First-principles data

r2SCAN meta-GGA predicts that orthorhombic Ni3Pt (Pnma) has a hull distance of 32 meV per atom, an E_coh per atom of 4.97 eV atom⁻¹, a D(E_F) of 0.73 per eV per atom, a bare Sommerfeld coefficient of 6.88 mJ/(mol K²), a density ρ of 12.81 g/cm3 and a spin-orbit-corrected formation energy per atom of -0.056 eV atom⁻¹.

In the lab, Ni3In (P63/mmc) shows a Sommerfeld coefficient of 51.6 mJ/(mol K²) (with the phonons' share taken from Ni₃Sn, at a low temperature, from the heat capacity, on a sintered polycrystal). PBEsol+DMFT gives D019 Ni3In (biaxial ε_∥ = +4.5%, (11-20) plane) a Sommerfeld coefficient γ of 27.180 mJ/(mol K²).

PBEsol+DMFT predicts that tetragonal Ta2WMo (P4/mmm) has a Sommerfeld coefficient γ of 6.744 mJ/(mol K²).

PBEsol+DMFT gives orthorhombic Dy2IrRu3Si4 (C222) a Sommerfeld coefficient γ of 9.59 mJ/(mol K²).

r2SCAN meta-GGA predicts that orthorhombic Sc2RhGa3 (Fmmm) has a hull distance of 62 meV per atom, an E_coh per atom of 4.45 eV atom⁻¹, a D(E_F) of 0.45 per eV per atom, a bare Sommerfeld coefficient of 6.30 mJ/(mol K²) and a density ρ of 6.50 g/cm3.

r2SCAN meta-GGA gives orthorhombic Ru3Al2B2 (Cmmm) a C_V,m at 50 K of 19.6 J/(mol K), a C_V,m at 100 K of 60.9 J/(mol K), a C_V,m at 200 K of 116.2 J/(mol K), a C_V,m at 298 K of 141.4 J/(mol K), a C_V,m at 600 K of 164.5 J/(mol K) and a C_V,m at 1000 K of 170.8 J/(mol K).

PBEsol+DMFT gives rhombohedral W2Co3Cu (R-3m) a Sommerfeld coefficient γ of 30.348 mJ/(mol K²).

PBEsol+DMFT gives tetragonal Ti2VB2 (P4/mbm) a Sommerfeld coefficient γ of 15.765 mJ/(mol K²).

r2SCAN meta-GGA predicts that BaPtIn2Ge (I4mm) has a hull distance of 0.0 meV per atom, an E_coh per atom of 4.00 eV atom⁻¹, a D(E_F) of 0.42 per eV per atom, a bare Sommerfeld coefficient of 4.90 mJ/(mol K²), a density ρ of 8.43 g/cm3 and a spin-orbit-corrected formation energy per atom of -0.717 eV atom⁻¹.

r2SCAN meta-GGA gives tetragonal Hf2SiGeO8 (I-4m2) a coefficient of linear expansion at 300 K averaged over the three principal axes of 2.824 10⁻⁶/K, a Grüneisen coefficient at a temperature of 300 K of 0.758, a constant-pressure heat capacity at 300 K of 208.6 J/(mol K) and an entropy at 298.15 K of 196.7 J/(mol K).

r2SCAN meta-GGA gives orthorhombic La2Co5Si4 (Fmmm) a hull distance of 63 meV per atom, an E_coh per atom of 5.09 eV atom⁻¹, a D(E_F) of 0.48 per eV per atom, a bare Sommerfeld coefficient of 12.5 mJ/(mol K²) and a density ρ of 6.60 g/cm3.

PBEsol+DMFT predicts that CuAl2-type iron digermanide (FeGe2) (+0.75% strain applied along the [001] axis) has a Sommerfeld coefficient γ of 31.53 mJ/(mol K²).

r2SCAN meta-GGA predicts that orthorhombic Mg2Zn4Ga5 (Immm) has a hull distance of 121 meV per atom, an E_coh per atom of 2.11 eV atom⁻¹, a D(E_F) of 0.33 per eV per atom, a bare Sommerfeld coefficient of 8.6 mJ/(mol K²) and a density ρ of 5.78 g/cm3.

r2SCAN meta-GGA predicts that tetragonal MnPdPtZn (I-4m2) has a hull distance of 30 meV per atom, an E_coh per atom of 4.27 eV atom⁻¹, a D(E_F) of 0.16 per eV per atom, a bare Sommerfeld coefficient of 1.48 mJ/(mol K²), a density ρ of 12.18 g/cm3 and a spin-orbit-corrected formation energy per atom of -0.632 eV atom⁻¹.

r2SCAN meta-GGA gives orthorhombic MoCrRuPt (Pmmm) a hull distance of 130 meV per atom, an E_coh per atom of 5.40 eV atom⁻¹, a D(E_F) of 0.72 per eV per atom, a bare Sommerfeld coefficient of 6.80 mJ/(mol K²), a density ρ of 12.93 g/cm3 and a spin-orbit-corrected formation energy per atom of -0.127 eV atom⁻¹.

r2SCAN meta-GGA gives SmPtSn (P-62m) (remark: 4f levels left out) a hull distance of 0.0 meV per atom, a D(E_F) of 0.29 per eV per atom, a bare Sommerfeld coefficient of 2.04 mJ/(mol K²), a density ρ of 11.48 g/cm3 and a spin-orbit-corrected formation energy per atom of -1.157 eV atom⁻¹.

Experiment gives CdTe (cubic, F-43m) a heat capacity of 49.2 J/(mol K) (300 K). r²SCAN+rVV10 gives wurtzite cadmium telluride (CdTe) a C_V,m at 50 K of 26.6 J/(mol K), a C_V,m at 100 K of 40.8 J/(mol K), a C_V,m at 200 K of 47.2 J/(mol K), a C_V,m at 298 K of 48.6 J/(mol K), a C_V,m at 600 K of 49.6 J/(mol K) and a C_V,m at 1000 K of 49.8 J/(mol K).

r2SCAN meta-GGA gives orthorhombic CrCoNiRh (Pmmm) a hull distance of 65 meV per atom, an E_coh per atom of 4.60 eV atom⁻¹, a D(E_F) of 0.67 per eV per atom, a bare Sommerfeld coefficient of 6.36 mJ/(mol K²) and a density ρ of 9.33 g/cm3.

r2SCAN meta-GGA gives monoclinic BaCu2F7 (C2/c) a hull distance of 0.0 meV per atom, an E_coh per atom of 4.15 eV atom⁻¹, a D(E_F) of 0.13 per eV per atom, a bare Sommerfeld coefficient of 3.0 mJ/(mol K²) and a density ρ of 5.19 g/cm3.

r²SCAN+rVV10 predicts that amorphous In50Ga30Ge20 oxide (remark: a learned potential made the glass) has a phonon entropy at 300 K of 2.48 k_B per atom and a ZPVE of 67.6 meV per atom.

PBEsol+DMFT predicts that trigonal Mn6O (P-31m) has a Sommerfeld coefficient γ of 36.078 mJ/(mol K²).

r2SCAN meta-GGA predicts that Ti3VGa2 (P-3m1) has a hull distance of 0.0 meV per atom, an E_coh per atom of 4.51 eV atom⁻¹, a D(E_F) of 0.74 per eV per atom, a bare Sommerfeld coefficient of 10.38 mJ/(mol K²) and a density ρ of 5.95 g/cm3.

r2SCAN meta-GGA gives monoclinic BiSc6Se2S3 (C2/m) a hull distance of 77 meV per atom, an E_coh per atom of 5.13 eV atom⁻¹, a D(E_F) of 0.42 per eV per atom, a bare Sommerfeld coefficient of 11.9 mJ/(mol K²), a density ρ of 5.07 g/cm3 and a spin-orbit-corrected formation energy per atom of -1.761 eV atom⁻¹.

a learned potential, harmonic, at constant volume, without any electrons' part, on a structure that the potential relaxed and DFT didn't gives monoclinic ZnHfTa2O8 (C2/c) a harmonic phonon heat capacity at 298 K calculated with a machine-learned potential of 224 J/(mol K).